DFT results

| Formula | Space group | Functional | Remark | Result | experiment |
|---|---|---|---|---|---|
| Mo6Fe7 mu phase | - | GGA-PBE | - | largest atomic moment 1.71 μB; magnetisation 0.15 T; size of the spin polarisation at Fermi level 3 %; lead of parallel spins over the best other order -10 meV per magnetic atom | - |
| Li3V5O8 | P2/m | r2SCAN+U | - | largest atomic moment 2.09 μB; magnetisation 0.16 T; lead of parallel spins over the best other order -132 meV per magnetic atom | - |
| Sc6NpO12 | R-3 | r²SCAN | the magnetic order is undecided | largest atomic moment 1.01 μB; magnetisation 0.05 T; lead of parallel spins over the best other order 0.0 meV per magnetic atom | - |
| K2NiBrCl4 | P4/mmm | r2SCAN+U+rVV10 | - | largest atomic moment 1.30 μB; magnetisation 0.05 T | - |
| RuVO4 | Cmmm | r²SCAN | - | largest atomic moment 0.96 μB; magnetisation 0.17 T; size of the spin polarisation at Fermi level 80 %; lead of parallel spins over the best other order -41 meV per magnetic atom | - |
| CaZnFe2O6 | R3 | r²SCAN | - | largest atomic moment 3.53 μB; magnetisation 0.00 T; lead of parallel spins over the best other order -49.7 meV per magnetic atom | - |
| FeAlTa2O8 | P2/m | r2SCAN+U | - | largest atomic moment 4.02 μB; magnetisation 0.00 T; lead of parallel spins over the best other order -2 meV per magnetic atom | - |
| manganese bismuth telluride (Bi2MnTe4) | R-3m | r²SCAN | - | largest atomic moment 4.49 μB; magnetisation 0.00 T; lead of parallel spins over the best other order -1 meV per magnetic atom | ordered moment 4.04 μB (for Mn, 10 K, neutron powder diffraction) |